Computed values

| Compound | Symmetry | System | Method | Remark | Result | experiment |
|---|---|---|---|---|---|---|
| Ta<sub>2</sub>VN<sub>5</sub> | Pm | - | r2SCAN | - | largest atomic moment 1.28 μB; magnetisation 0.00 T; size of the spin polarisation at Fermi level 0.00 % | - |
| La<sub>4</sub>NiRh<sub>2</sub> | Fdd2 | - | r2SCAN | - | plasma frequency 2.13 eV; rms Fermi velocity 2.80 ×10⁵ m/s; resistivity times mean free path 33.7 ×10⁻¹⁶ Ω m²; lowest plasma frequency 1.73 eV; highest plasma frequency 2.56 eV; resistivity times mean free path along best axis 24.9 ×10⁻¹⁶ Ω m² | - |
| Eu3(BO3)2 | C2/c | - | r2SCAN | - | theoretical least direct gap 0.58 eV | - |
| C<sub>8</sub>H<sub>18</sub>N<sub>4</sub>O<sub>6</sub> | P2<sub>1</sub>/c | under an applied pressure of 2 GPa | r²SCAN+D3(BJ) | - | lattice constant a 7.477 Å; lattice constant b 6.246 Å; lattice constant c 12.19 Å; density 1.673 g/cm³; mean distance to the nearest neighbour 1.124 Å; shortest distance from H to its first shell of neighbours 1.017 Å | C8H18N4O6 (P21/c): a = 7.794, b = 6.448, c = 13.655 Å (200 K, X-ray diffraction, on the paper's own axes) |
| Ag<sub>3</sub>Pb<sub>4</sub>F<sub>12</sub> | Im-3 | - | HSE06 | - | theoretical gap of one spin 4.35 eV | - |
| LaZnSi | I4<sub>1</sub>md | - | N12 | - | density of states within about 0.2 eV of the Fermi level 0.730 states/eV per atom | - |
| RbH<sub>2</sub>PO<sub>3</sub>Se | Cm | - | r2SCAN | - | theoretical band gap 4.5 eV | - |
| Sr<sub>3</sub>LaAl<sub>8</sub> | R3m | - | r2SCAN | - | shear modulus 42.9 GPa; Young's modulus 103 GPa; Poisson ratio 0.20; density 3.69 g/cm³; hydrostatic bulk modulus 56.2 GPa; universal anisotropy index 0.00 | - |
| InN | F-43m | -1.2% (001) biaxial strain | PET-OMAD-S+D3(BJ) (machine-learned potential) | - | energy relative to the unstrained cell 1.889 meV/atom; mean in-plane stress, positive in tension -1.670 GPa | - |
| Ca<sub>3</sub>Ge<sub>2</sub>Si<sub>2</sub> | Immm | - | r2SCAN | - | field gradient Vzz (Ge) -9.78 ×10²¹ V/m²; field gradient's asymmetry (Ge) 0.09; quadrupole coupling size (Ge) 46.3 MHz; highest NQR line (Ge) 7.72 MHz; field gradient Vzz (Si) -3.06 ×10²¹ V/m²; field gradient's asymmetry (Si) 0.05 | - |
| film of hexagonal Hf<sub>5</sub>Ge<sub>3</sub>(0001) on cubic CaF<sub>2</sub>(111) | - | - | r²SCAN+rVV10 with HSE06 band edges | this method failed a lab check: a barrier's change between two metals on one substrate | electron barrier 1.72 eV; hole barrier 7.77 eV | - |
| Sb2AlP2As | I4/mmm | - | PBEsol | - | theoretical band gap 0.0 eV | - |
| Al<sub>5</sub>N<sub>2</sub>P<sub>3</sub> | Imm2 | in the unit cell of Al<sub>5</sub>N<sub>2</sub>As<sub>3</sub> | r2SCAN | - | lowest optical phonon at the zone centre (negative if imaginary) 134.7 cm⁻¹ | - |
| Mg<sub>2</sub>Ga<sub>2</sub>Te<sub>2</sub>S<sub>3</sub> | P-3m1 | 300 K | r²SCAN+rVV10 | - | lattice thermal conductivity 3.8 W/(m K); isotopically pure lattice thermal conductivity 3.9 W/(m K); lattice thermal conductivity in 100 nm grains 2.7 W/(m K); lattice thermal diffusivity 2.4 mm²/s; isochoric heat capacity 1.60 MJ/(m³ K); heat capacity weighted anharmonic linewidth percent of frequency 3.5 | - |
| LaYCuZn | F-43m | - | r2SCAN | - | electrons per atom (filled shells, La 5d) 2.8; band centre from the Fermi level (filled shells, La 5d) -1.85 eV; electrons per atom (filled shells, La 4f) 0.2; band centre from the Fermi level (filled shells, La 4f) -1.19 eV; electrons per atom (filled shells, Y 4d) 2.1; band centre from the Fermi level (filled shells, Y 4d) -1.75 eV | - |
| Ba<sub>2</sub>EuCmO<sub>6</sub> | Fm-3m | - | r2SCAN | - | other spins edge below the valence band top 1.16 eV; other spins edge above the conduction band bottom 2.46 eV | - |